compound  space group  case  functional  remark  volume [Å³/atom]  measured
tetragonal TiNbRhIr  I-4m2  -  r2SCAN meta-GGA  -  15.4  -
cubic ordered Sr0.5Ca0.5Al2  F-43m  -  r2SCAN meta-GGA  -  22.4  -
rhombohedral TiCo2Al2  R3m  [0001] axis strained uniaxially by -3%  DFT (PBEsol)  -  12.9  -
Ga0.5V1.5O3  C2/c  disordered solid solution  r2SCAN+U  -  10.1  -
rhombohedral Bi6RuO12  R-3  -  r2SCAN meta-GGA  -  15.0  -
orthorhombic HfSiOTe3  Cmmm  -  r2SCAN meta-GGA  -  27.9  -
Rb8IBr4Cl3  R-3m  -  r2SCAN+rVV10  -  39.4  -
tetragonal Li2InGaSe4  I-4  P = 1.5 GPa  HSE06 hybrid DFT  -  23.9  -
NaK3S2  P-4m2  -  HSE06 hybrid DFT  -  31.6  -
rhombohedral RaPuF6  R-3m  -  r2SCAN+U  -  28.4  -
ZnSc2S4  Fd-3m  -  RPBE  -  21.6  -
rhombohedral NiPtS2Br2  R-3m  -  r2SCAN+rVV10  -  21.2  -
orthorhombic Lu2Cu2SrPbS6  Amm2  -  DFT (PBEsol)  -  20.2  -
monoclinic FeMnPtPd2Ni3  Pm  P = 3 GPa  HSE06 hybrid DFT  doubtful: the cell isn't fully relaxed  13.5  -
monoclinic K3Pu2VS6  C2/m  -  r2SCAN meta-GGA  -  25.0  -
monoclinic HgAlGaSe2  C2/m  -  r2SCAN meta-GGA  -  27.9  -
CdMg5Te6  P3m1  -  HSE06 hybrid DFT  -  34.0  -
Cd3Hg2S3Se2  R3m  -  Stillinger-Weber (force field)  -  26.1  -
cubic Hf4O  Pm-3m  -  MACE-MPA-0 (machine-learned potential)  -  18.0  -
Tutton salt Tl2Cu(SeO4)2·6H2O  -  -  r2SCAN meta-GGA  -  11.5  -
hexagonal GaAl2N3  P6_3mc  -  SCAN+rVV10  -  10.7  -
HfCoSi  Pnma  +1% biaxial strain in the (010) plane  DFT (PBEsol)  -  14.2  -
orthorhombic Ba3Ti2O7  Fmm2  -  r2SCAN+D3(BJ)+SOC  -  14.2  -
monoclinic barium vanadium sulfide  Cc  -  r2SCAN meta-GGA  -  23.7  BaVS3 (P63/mmc): volume = 21.97 Å³/atom (diffraction)
trigonal manganese(II) bromide  P-3m1  -  PBE+D3  D3 may have made this false  26.0  -
tetragonal SrMg4Sn3  P4/mmm  -  r2SCAN meta-GGA  -  27.2  -
cubic Re3As7  Im-3m  -  r2SCAN meta-GGA  -  17.0  volume = 16.55 Å³/atom (diffraction)
rhombohedral Y2SnN  R-3m  -  r2SCAN meta-GGA  -  20.8  -
orthorhombic Mg4Sn3  Immm  P = 2 GPa  DFT-LDA  -  22.0  -
orthorhombic PSeCl9  Ima2  -  r2SCAN+rVV10  -  25.9  -
BaSrNb2O6  P4/mmm  -  r2SCAN meta-GGA  -  13.5  -
Ti4O2PSe  P-6m2  -  MACE-MPA-0 (machine-learned potential)  -  12.7  -